Computed values

VCr₂Ir₅ (space group Immm) by r2SCAN + spin-orbit coupling -> orbital magnetic moment of vanadium with spins along the a axis -0.018 Bohr magnetons
MnGaAl₂ (space group I4/mmm) by MACE-MPA-0 (machine-learned potential) -> G_H 64.56 GPa, Young's modulus (Voigt–Reuss–Hill average) 157.1 GPa, elastic constant C11 165.4 GPa, elastic constant C12 72.77 GPa, elastic constant C13 36.79 GPa, elastic constant C33 209.0 GPa
Sr2CaSnTe4 (space group P2/m) by r²SCAN -> hole effective mass (harmonic mean over directions) 0.793 m_0
TiPtGe (110) [F4̄3m] covered by LiGa (110) [Fd3̄m] by r2SCAN+rVV10 with HSE06 band edges (remark: this method failed a lab check: a barrier's change between two metals on one substrate) -> n-type Schottky barrier height 0.621 eV, p-type Schottky barrier height 0.883 eV
NaAcOBr₂ (space group P4/nmm) by HSE -> calculated direct gap E_g^dir 5.52 eV, calculated energy gap including spin-orbit interaction 5.34 eV, calculated min. direct gap (incl. SOC) 5.34 eV
TiTaSn4 (space group I4/mcm) by r²SCAN -> R at λ = 450 nm 49 %, R at λ = 550 nm 48 %, R at λ = 633 nm 51 %, R at λ = 650 nm 51 %
thorium (100) [Fm3̄m]/niobium arsenide (001) [I4₁md] junction by r2SCAN+rVV10 -> smallest cross-interface atomic separation 3.14 Å
Y11Nb3O24 (space group P1), holes by HSE06 + spin-orbit coupling (remark: The holes are so heavy that they may hop rather than move in bands, which the calculation assumes) -> maximum PF/τ at room temperature 6.3 ×10¹⁰ W/(m K² s), maximum PF/τ at 600 K 6.4 ×10¹⁰ W/(m K² s), maximum PF/τ at 900 K 6.2 ×10¹⁰ W/(m K² s)
PbGeSi₃ (space group C2/m) by SOGGA11 -> E_form 0.20 eV atom⁻¹
BaMg₂N₂ (space group P3̄m1) by r2SCAN shifted to the HSE06 gap -> calculated E_onset − E_g 0.36 eV, photon energy hν at the 10 per micron onset of direct absorption 2.52 eV, direct absorption coefficient at 589 nm 0.00 per μm, ideal solar conversion efficiency of a 0.5 micron thick PV cell without phonon-assisted absorption 13.3 %
VRh3 (space group Pm-3m), -0.8% biaxial strain in the (001) plane by vdW-DF-C09 -> volume per atom 13.2 A^3/atom; vs experimental value: unstrained VRh3 (Pm-3m): volume = 13.55 Å³/atom (diffraction)
C16H22O8 (space group P-1) by PET-OMat-S+D3(BJ) (machine-learned potential) -> minimum optical phonon frequency ω_min at the Γ point (imaginary modes negative) 58.30 cm-1
Ca2GaMoO6 (space group P21/c), (001) surface, ending in 2 O over GaMo, from the bulk band edges by HSE -> conduction band minimum below the vacuum level 3.64 eV
RuCo₂NiSi₈ (space group P4/mmm) by GGA-PBEsol -> elastic constant C44 68.24 GPa, polycrystalline Poisson's ratio ν (Hill average) 0.394, aggregate compressional wave velocity V_P 6.773 km/s, polycrystalline transverse sound velocity 2.833 km/s, θ_D from elastic constants 404.0 K
BaAg2F4 (space group I41/a) by r²SCAN -> mean Ag Bader volume 20.9 Å3, mean Ba Bader volume 23.1 Å3, mean F Bader volume 14.5 Å3
Mg2CdZnSeS3 (space group Pm) by HSE -> calculated band gap E_g 3.01 eV
AgCuAl₂S₄ (space group I4̄2m), (103) slab by r²SCAN (remark: may be polar) -> surface energy per unit area 0.62 J m-2
PbSe2 (space group Pa-3), N on Se's site, in the growth that favours it most by r2SCAN+rVV10 with HSE06 band edges -> formation energy at the VBM for charge state 0 2.89 eV, formation energy at the VBM for charge state -1 2.90 eV, formation energy at the VBM for charge state -2 2.92 eV, formation energy at the VBM for charge state -3 2.98 eV
strontium disulfate (SrS₂O₇) (space group P1̄) by r²SCAN -> 45 component of the elastic stiffness tensor in Voigt notation -11.7 GPa, 46 component of the elastic stiffness tensor in Voigt notation -3.7 GPa, 56 component of the elastic stiffness tensor in Voigt notation 6.6 GPa
FrFeSe₂ (space group C2/c) by r²SCAN -> mean-field ordering temperature 1660 K, Θ_CW -1850 K, bandwidth of spin-wave excitations 196 meV, largest spin-wave velocity 86 km/s, slowest spin-wave velocity v_sw 8.1 km/s
lithium peroxide (Li₂O₂) (space group Pnma) by r²SCAN (remark: without LO-TO splitting) -> highest Γ-point phonon frequency 873 cm-1; vs experimental value: Li2O2 (P63/mmc): highest zone-centre phonon = 790 cm⁻¹ (powder, Raman)
CaLa14Al (space group P4/mmm) by r²SCAN -> E_form -0.02 eV atom⁻¹
Ta₂VRu (space group P4/mmm) by r²SCAN -> Ta 5d PDOS at E_F (states/eV/Ta atom) 0.27, V 3d PDOS at E_F (states/eV/V atom) 0.89, Ru 4d PDOS at E_F (states/eV/Ru atom) 0.21
Cu3Ag2Au2 (space group C2/m) by r²SCAN -> shear modulus μ 30.2 GPa, elastic modulus 84.4 GPa, Poisson ratio 0.40, D_calc 12.7 g/cm3, bulk modulus under hydrostatic loading 134 GPa, elastic anisotropy index Aᵁ 2.6
CaCdPH (space group P63mc) by r²SCAN -> E_above_hull 5 meV per atom, cohesive energy (E_coh) 2.92 eV atom⁻¹, D_calc 4.03 g/cm3
SrMgGe (space group Pnma), self-trapped hole by r²SCAN (remark: no self-trapped carrier was found) -> stabilisation energy of the self-trapped state 0.00 eV
EuTh₄As₅ (space group C2/m) by r2SCAN+rVV10 -> mean Eu Bader volume 19.9 Å3, mean Th Bader volume 23.7 Å3, mean As Bader volume 31.3 Å3
Sc₆NiGe₂ (space group P6̄2m) by r²SCAN (remark: metallic, and in good metals electrons carry most of the heat) -> B/G 2.32, longitudinal sound velocity v_L 5.53 km/s, v_t 2.89 km/s, average sound velocity 3.24 km/s, characteristic Debye temperature Θ 355 K, κ_L,min 0.85 W/m-K
ZrCo₂As₂ (space group I4/mmm), keeping the ZrCo₂P₂ lattice by GGA-PBEsol (remark: without LO-TO splitting) -> highest Γ-point phonon frequency 411 cm-1
La₃Pt₄Si₂ (space group C2/m) by r²SCAN -> mean Bader effective charge Q_B of La 1.67 e, mean Bader effective charge Q_B of Pt -1.50 e, mean Bader effective charge Q_B of Si 0.49 e
CrMoSe4 (space group P-6m2) by r2SCAN+rVV10 -> magnetic moment per atom 0.00 Bohr magnetons per atom
La₂Ni₃ (space group Cmce), (001) slab, outermost layer a half-occupied layer of Ni, subsurface La by r²SCAN -> surface energy per unit area 1.18 J m-2